First-principles data

When Tl2InPaF8 in I-4m2 is calculated with HSE06 hybrid DFT, the calculated direct gap E$_g$^dir is 3.62 eV, the calculated band-gap energy (incl. SOC) is 3.34 eV and the calculated minimum direct band gap with spin-orbit coupling is 3.40 eV.

We ran r2SCAN meta-GGA on Br$_2$Na$_4$O in I4/mmm, No. 139 and found that its Na–O nearest-neighbor distance is 2.24 Å and its Na–Br nearest-neighbor distance is 2.93 Å.

We ran r2SCAN meta-GGA on INiO$_6$Pb in P312, No. 149 and found that its magnetic moment at the Ni site is 0.89 μB.

When S on Cl's site in Sm(SeO3)Cl in Pnma (in equilibrium with the phases into which the crystal would decompose) is calculated with r2SCAN with HSE06 band edges, the E$_f$(q = +2, E$_F$ = E$_{VBM}$) is 0.70 eV, the E$_f$(q = +1, E$_F$ = E$_{VBM}$) is 2.52 eV, the E$_f$(q = 0, E$_F$ = E$_{VBM}$) is 4.37 eV and the E$_f$(q = -1, E$_F$ = E$_{VBM}$) is 6.96 eV.

When FeNiRh$_2$ in P4/mmm, No. 123 is calculated with HSE06 hybrid DFT, the calculated band gap E$_g$ is 0.00 eV.

When Zn4Hg3Se3Te4 in R3m is calculated with PET-OMAD-S (machine-learned potential), the bulk elastic modulus is 48 GPa.

When La3Bi6SbAs2 in C2/m (-0.5% biaxial strain in the (010) plane) is calculated with DFT (PBEsol) (remark: without LO-TO splitting), the maximum zone-center phonon frequency (no LO-TO splitting) is 136 cm-1.

When MnZn2Ga2P4 in I-42m is calculated with r2SCAN+rVV10, the ΔH$_f$ is -0.34 eV/atom.

When Bi$_2$O$_8$ScY in P2, No. 3 is calculated with HSE06 hybrid DFT, the max. Γ phonon freq. (computed cell) is 689.8 cm-1 and the E$_{mix}$ (ref. YBiO$_4$ and ScBiO$_4$, both P2/c) is 19.27 meV atom⁻¹.

We ran r2SCAN meta-GGA on Sr2Au3Ge5 in Ibam and found that its V$_{zz}$(Sr) is 2.04 ×10²¹ V/m², its asymmetry parameter of the electric field gradient at Sr is 0.43, its magnitude of C$_Q$(Sr) is 15.1 MHz and its highest-frequency Sr NQR line is 2.47 MHz.

When Ag$_2$S$_6$ScTi$_2$ in P$\bar{3}$1m, No. 162 is calculated with r2SCAN meta-GGA, the V$_{zz}$(Ag) is -2.01 ×10²¹ V/m², the asymmetry parameter of the electric field gradient at Ag is 0.00, the V$_{zz}$(Sc) is -0.59 ×10²¹ V/m², the asymmetry parameter of the electric field gradient at Sc is 0.00, the magnitude of C$_Q$(Sc) is 3.15 MHz and the highest-frequency Sc NQR line is 0.675 MHz.

We ran r2SCAN+rVV10 on a (110) slab of BiLa$_3$Se$_3$ in Pm$\bar{3}$m, No. 221 and found that its surface ionisation energy is 4.18 eV.

When Ge$_4$Ni$_2$Pt in R$\bar{3}$m, No. 166 is calculated with r2SCAN meta-GGA, the calculated band-gap energy (incl. SOC) is 0.00 eV.

When Cl$_6$CsMn$_2$Tl in C2/c, No. 15 is calculated with r2SCAN+U+rVV10, the mean-field critical temperature is 56 K and the paramagnetic Curie temperature θ$_p$ is -59 K.

We ran r2SCAN meta-GGA on CoPd$_2$Sn$_4$ in R$\bar{3}$m, No. 166 (remark: metallic, and in good metals electrons carry most of the heat) and found that its bulk-to-shear modulus ratio is 2.85, its longitudinal sound velocity is 3.98 km s⁻¹, its shear wave velocity is 1.95 km s⁻¹, its Debye-averaged speed of sound is 2.19 km s⁻¹, its Debye temperature is 239 K and its minimum phonon thermal conductivity is 0.59 W m-1 K-1.

When AuCrPd$_2$ in P4/mmm, No. 123 is calculated with r2SCAN meta-GGA (remark: metallic, and in good metals electrons carry most of the heat), the bulk-to-shear modulus ratio is 2.75, the longitudinal sound velocity is 4.37 km s⁻¹, the shear wave velocity is 2.16 km s⁻¹, the Debye-averaged speed of sound is 2.43 km s⁻¹, the Debye temperature is 290 K and the minimum phonon thermal conductivity is 0.78 W m-1 K-1.

We ran r2SCAN+rVV10 on Ca$_4$P$_2$Te in Fd$\bar{3}$m, No. 227 and found that its maximum phonon frequency is 327 cm-1, its highest zone-centre LO frequency is 327 cm-1, its average phonon wavenumber is 175 cm-1, its Debye temperature Θ$_D$ based on the mean phonon frequency ⟨ω⟩ is 336 K, its widest phononic band gap is 18 cm-1 and its ZPVE is 32.6 meV atom⁻¹.

We ran HISS on CuNb$_8$ in I4/mmm, No. 139 and found that its calculated band gap E$_g$ is 0.00 eV.

When As$_2$BaNi$_2$O$_8$ in R$\bar{3}$, No. 148 is calculated with r2SCAN+U, the atomic volume is 12.9 Å^3/atom. In experiments on As2BaNi2O8 (R-3), the volume is 12.82 Å³/atom (diffraction).

We ran r2SCAN+rVV10 on Ca$_2$MgTe$_4$Y in P2/m, No. 10 and found that its plasma frequency is 2.91 eV, its root-mean-square Fermi velocity is 5.51 ×10⁵ m/s, its figure of merit ρ$_{0λ}$ is 33.0 ×10⁻¹⁶ Ω m², its lowest free-carrier plasma energy is 2.42 eV, its maximum plasma energy ħω_p is 3.28 eV and its ρλ product along the best axis is 27.6 ×10⁻¹⁶ Ω m².

When HfN$_4$Ta$_3$ in P$\bar{6}$m2, No. 187 (start: r²SCAN) is calculated with G0W0@r2SCAN, the excited-electron lifetime at 2 eV from one-shot GW is 11.2 fs, the λ$_{IMFP}$ of electrons at an energy of 2 eV (G0W0) is 5.0 nm, the hot-hole lifetime at 2 eV (G0W0) is 1.7 fs, the G0W0 hole inelastic mean free path at 2 eV is 0.8 nm and the λ$_{IMFP}$ of electrons at an energy of 5 eV (G0W0) is 1.0 nm.

We ran r2SCAN meta-GGA on the (112) surface of FeSb2O6 in P42/mnm and found that its vacuum work function is 4.72 eV.

We ran r2SCAN meta-GGA on Sc4Ni3Si in Pmm2 and found that its D(E$_F$) is 0.89 per eV per atom.

When Cl on O's site in C18H32CdN6O8 in C2 (site 4c at 0.07 0.29 0.31) is calculated with r2SCAN+rVV10 with HSE06 band edges, the unpaired-electron count n$_{unp}$ at a net charge of +1 is 0.00, the unpaired-electron count n$_{unp}$ at a net charge of 0 is 1 and the unpaired-electron count n$_{unp}$ at a net charge of -1 is 0.00.